Simulation summary

We ran r2SCAN meta-GGA on ScTaC2 (R-3m) and found that its cell volume per atom is 12 Å³ per atom.
We ran r2SCAN meta-GGA on LaPd3S4 (Pm-3n) and found that its cell volume per atom is 19 Å³ per atom.
We ran DFT (PBEsol) on PbSr$_4$Te$_5$ (I4/mmm, #139) and found that its cell volume per atom is 36 Å³ per atom.
We ran r2SCAN meta-GGA on LuHfN2 (I41/amd) and found that its cell volume per atom is 12 Å³ per atom.
We ran DFT (PBEsol) on GeO$_2$ (germanium dioxide) (Fddd, #70) and found that its cell volume per atom is 11 Å³ per atom. In the lab, GeO2 (P42/mnm) shows a volume of 9.22 Å³/atom (diffraction).
We ran r2SCAN+rVV10 on YGeTe$_3$ (R$\bar{3}$, #148) and found that its cell volume per atom is 34 Å³ per atom.
When SnAu$_2$SrSe$_4$ (I222, #23) is calculated with r2SCAN+rVV10, the cell volume per atom is 28 Å³ per atom.
When WTa2Ru5 (Fmm2) is calculated with DFT (PBEsol), the cell volume per atom is 15 Å³ per atom.